Computed values

Q: What does r²SCAN give for tetragonal SrLaPd4Ge4 [P4/mmm, tetragonal]?
A: The formation energy is -0.80 eV per atom.

Task: estimate the PET-OMAD-S (machine-learned potential) result for HfZr3Pd4Ge4 [Cm].
Answer: formation energy -0.87 eV per atom

Q: What does r²SCAN give for CaHfO3 [R-3]?
A: The formation energy is -3.65 eV per atom.
Experiment gives CaHfO3 (Pnma) a formation enthalpy of -433 kcal/mol (298 K).

Q: What does r²SCAN give for hexagonal Mg2B5 [P6/m, hexagonal]?
A: The formation energy is -0.14 eV per atom.

Task: estimate the r²SCAN+rVV10 result for PtSn2Se2 [Pca21].
Answer: formation energy -0.52 eV per atom

Task: estimate the LDA result for Li4CaPbP2H2 [C2/m] (2 + 2 superlattice) (remark: doubtful: it includes the strain energy of another functional's geometry).
Answer: formation energy -0.59 eV per atom

Q: What does r²SCAN give for tetragonal HfPdAg [I4mm, tetragonal]?
A: The formation energy is -0.48 eV per atom.

Task: estimate the r²SCAN result for tetragonal Cu2AuSbSe4 [I-42m, tetragonal].
Answer: formation energy -0.14 eV per atom

Task: estimate the GGA-PBEsol result for tetragonal NbRu4Ge3 [I4/mmm, tetragonal].
Answer: formation energy -0.29 eV per atom

Q: What does r²SCAN+rVV10 give for monoclinic FeIn2SiSe6 [C2, monoclinic]?
A: The formation energy is -0.54 eV per atom.

Task: estimate the SevenNet-0 (machine-learned potential) result for hexagonal Mo2N [P63/mmc, hexagonal].
Answer: formation energy -0.31 eV per atom
In the lab, Mo2N (I41/amd) shows a formation enthalpy of -69.61 kJ/mol (powder, 298 K, combustion calorimetry).

Task: estimate the r²SCAN+rVV10 result for monoclinic C9H5ClFNO2S [P21/c, monoclinic].
Answer: formation energy -0.25 eV per atom